Compound & Symmetry & System & Theory & Result & observed \\
\hline
Pm-3m RuAl(111) on I4/mcm TlInTe2(100) & - & - & r2SCAN+rVV10 & shortest distance across 2.56 Å; interface dipole -0.44 eV & - \\
(110) half-Heusler NiSbTi surface & - & - & r2SCAN+rVV10 & surface energy 1.4 J/m2 & - \\
monoclinic B$_2$MgO$_5$Sr & P2$_1$/c, No. 14 & - & r2SCAN meta-GGA & highest phonon frequency 1484 cm-1; highest longitudinal phonon frequency at gamma 1484 cm-1; mean phonon frequency 536 cm-1; Debye temperature of the mean phonon frequency 1028 K; widest phonon gap 152 cm-1; zero point energy 99.7 meV/atom & - \\
Mg$_{0.25}$Cd$_{0.75}$Se & P6$_3$mc, No. 186 & random substitutional alloy & r2SCAN+rVV10 & formation energy -0.9 eV/atom & - \\
half-Heusler ZrIrAs & F-43m & - & r2SCAN meta-GGA & vibrational free energy (50 K) 31 meV/atom; vibrational free energy (100 K) 28 meV/atom; vibrational free energy (200 K) 10 meV/atom; vibrational free energy (298 K) -19 meV/atom; vibrational free energy (600 K) -151 meV/atom; vibrational free energy (1000 K) -384 meV/atom & - \\
hexagonal In$_3$Mg$_3$NiPt$_2$ & P$\bar{6}$2m, No. 189 & - & r2SCAN meta-GGA & interband ε2 (0.5 eV) 89; interband ε2 (0.75 eV) 50; interband ε2 (1 eV) 40; interband ε2 (1.25 eV) 41; interband ε2 (1.5 eV) 30; interband ε2 (2 eV) 17 & - \\
tetragonal MgO$_2$Zn & I$\bar{4}$2d, No. 122 & evaluated at temperature T = 300 K & r2SCAN meta-GGA & median free path (heat carriers) 130 nm; median speed (heat carriers) 3.8 km/s; median lifetime (heat carriers) 30 ps & - \\
rhombohedral FeLiO$_6$Pm$_2$ & R$\bar{3}$, No. 148 & - & r2SCAN+U & volume 11 Å³/atom & - \\
LiTlCe2Br8 & P2/m & - & r2SCAN+U & electron effective mass 44.00 m_e & - \\
tetragonal BW$_2$ & I4/mcm, No. 140 & +0.75% biaxial strain parallel to (110) & PET-OMAD-S (machine-learned potential) & volume 12 Å³/atom & unstrained BW2 (I4/mcm): volume = 12.26 Å³/atom (diffraction) \\
trigonal As$_2$Mg$_2$Zn & P3m1, No. 156 & - & HISS+SOC & calculated band gap 1.3 eV & - \\
tetragonal Ga$_2$MgRh$_4$Sc & P4/mmm, No. 123 & - & r2SCAN meta-GGA & plasma frequency 4.06 eV; rms Fermi velocity 6.40 ×10⁵ m/s; resistivity times mean free path 20.5 ×10⁻¹⁶ Ω m²; lowest plasma frequency 4.03 eV; highest plasma frequency 4.12 eV; resistivity times mean free path along best axis 19.8 ×10⁻¹⁶ Ω m² & - \\